Computed values

| compound | symmetry | case | method | remark | result | lab value |
|---|---|---|---|---|---|---|
| aeschynite-type YCrWO<sub>6</sub> | - | (210) slab, O (out of 7 O) termination above 3 O, O, YW, Cr, CrW, 6 O (out of 7 O) and O | r²SCAN+U | - | μ<sub>loc</sub> (topmost Cr atoms) 2.35 μB | - |
| P6/mmm SrPd5(0001) on P42/m La2Pd2O5(110) | - | - | r²SCAN+rVV10 with HSE06 band edges | this method failed a lab check: a barrier's change between two metals on one substrate | electron injection barrier 1.21 eV; hole injection barrier 1.65 eV | - |
| LaIrPdSn<sub>2</sub> | P4/nmm | - | r2SCAN meta-GGA | - | imaginary part of the interband dielectric function at 0.5 eV 59; imaginary part of the interband dielectric function at 0.75 eV 55; imaginary part of the interband dielectric function at 1 eV 41; imaginary part of the interband dielectric function at 1.25 eV 21; imaginary part of the interband dielectric function at 1.5 eV 14; imaginary part of the interband dielectric function at 2 eV 9.4 | - |
| BaCaBiF | P4/nmm | - | DFT-LDA | without LO-TO splitting | highest phonon wavenumber at q = 0 (without LO–TO splitting) 225 cm⁻¹ | - |
| KZnInP2 | C2/m | - | r²SCAN+SOC | - | VB spin splitting 0.00 meV; valence-band linear Rashba/Dresselhaus spin-splitting coefficient 0.00 eV Å; SOC-induced conduction-band spin splitting 0.00 meV; CB spin-splitting coefficient α 0.00 eV Å | - |
| Sn<sub>3</sub>AsSe<sub>2</sub> | C2/c | - | r²SCAN+rVV10 | - | density of states at the Fermi energy including spin-orbit interaction 0.37 per eV per atom | - |
| EuCdPb | P6<sub>3</sub>mc | - | r2SCAN meta-GGA | - | 5d-projected electron count per Eu site in the occupied bands 1.7; occupied Eu 5d band center relative to the Fermi level -2.85 eV; 4f-projected electron count per Eu site in the occupied bands 6.9; occupied Eu 4f band center relative to the Fermi level -0.42 eV; 4d-projected electron count per Cd site in the occupied bands 9.9; occupied Cd 4d band center relative to the Fermi level -9.44 eV | - |
| Mg6TiO8 | Fm-3m | - | r2SCAN meta-GGA | - | bulk-to-shear modulus ratio 1.36; longitudinal sound velocity 9.06 km/s; S-wave velocity V<sub>S</sub> 5.53 km/s; average elastic wave velocity v<sub>m</sub> 6.10 km/s; Debye temperature 844 K; minimum lattice thermal conductivity 2.4 W/(m·K) | - |
| Li4HF3 | Pm-3m | +1.5% uniaxial strain along [111], other dimensions held | HSE06+BSE | - | lowest direct exciton binding energy 1.660 eV; optical gap (lowest bright exciton) 6.871 eV; RI at 589 nm (incl. excitons) 1.597 | - |
| Ag2Zn | I4/mmm | - | optB88-vdW | doubtful: the differences between the cells may be largely numerical noise or rounding | lowest ω<sub>opt</sub>(Γ) (< 0 if imaginary) 86.90 cm⁻¹ | - |
| Ti<sub>4</sub>MoBi<sub>2</sub> | I4/mcm | - | r2SCAN meta-GGA | - | modulus of rigidity 41.1 GPa; Young's modulus E 105 GPa; Poisson ratio (ν) 0.28; D<sub>calc</sub> 8.01 g/cm3; B 79.2 GPa; universal elastic anisotropy index 0.16 | - |
| YIn<sub>3</sub>O<sub>6</sub> | R3 | - | HSE06+BSE | - | RI at 589 nm (incl. excitons) 2.161 | - |
| V<sub>10</sub>Ge<sub>6</sub>B | P-31m | - | r2SCAN meta-GGA | - | bulk modulus B 172 GPa | - |
| Th3P4-type Hf<sub>3</sub>N<sub>4</sub> | - | - | r2SCAN meta-GGA | - | ε<sub>s</sub> 41.0 | Hf3N4 (amorphous): static permittivity 30 (film, grown by atomic layer deposition) |
| Na2MnSnSe4 | I-4 | - | DFT (PBEsol) | - | effective mass of electrons 0.55 m_0 | - |
| ordered ScSb<sub>0.8</sub>As<sub>0.2</sub> | I4/mmm | - | r2SCAN meta-GGA | - | ε′(633 nm) 8.6; absorptive part ε<sub>2</sub> of the complex permittivity for 633 nm light 16 | - |
| zinc tungstate (010) covered by CaZn<sub>2</sub>P<sub>2</sub>(0001) | - | - | r²SCAN+rVV10 with HSE06 band edges | - | valence-band edge of the film above that of the substrate 3.69 eV; conduction-band edge of the film above that of the substrate 0.83 eV | - |
| ScHf<sub>2</sub>Sn | Cmcm | - | r2SCAN meta-GGA | - | ratio of absorption cross-section to particle volume for a small sphere suspended in water at wavelengths of 400 to 700 nm 16 μm²/μm³; ratio of absorption cross-section to particle volume for a small sphere suspended in water at wavelengths of 700 to 1350 nm 4.5 μm²/μm³ | - |
| bytízite (Cu<sub>3</sub>SbSe<sub>3</sub>) | - | - | rev-vdW-DF2 | - | ΔE<sub>f</sub> -0.12 eV per atom | formation enthalpy -164 kJ/mol (298 K, EMF) |
| Ti2VAu | Ama2 | - | r2SCAN meta-GGA | - | ΔE<sub>f</sub> -0.33 eV per atom | - |
| LaNiO<sub>3</sub> | R-3c | +2.4% uniaxial strain along [1-100], other dimensions held | HSE06 hybrid DFT | - | calculated E<sub>g</sub> 0.00 eV | unstrained LaNiO3 (R-3c): band gap 0 eV (a metal, no gap) |
| BiNi<sub>2</sub>FeO<sub>6</sub> | R3 | - | r²SCAN+U shifted to the HSE06 gap | - | n(0) 2.40; high-frequency dielectric constant ε<sub>∞</sub> 5.75; refractive index at a wavelength of 589 nm 2.66; long-wavelength birefringence 0.074; birefringence (λ = 589 nm) 0.085; direct-transition absorption onset at α = 1 × 10⁴ cm⁻¹ 2.23 eV | - |
| CsLiPaS<sub>3</sub> | Cmcm | - | r²SCAN+rVV10 | - | S 3p-band center vs. VBM (occupied states) -3.41 eV | - |
| KAl<sub>2</sub>Br<sub>7</sub> | P2<sub>1</sub>/c | - | r²SCAN+rVV10 | - | principal component of the electric field gradient at the potassium site 0.90 ×10²¹ V/m²; K quadrupolar asymmetry parameter η<sub>Q</sub> 0.99; absolute value of eQV_zz/h at the potassium nucleus 1.30 MHz; highest NQR transition frequency for K 0.752 MHz | - |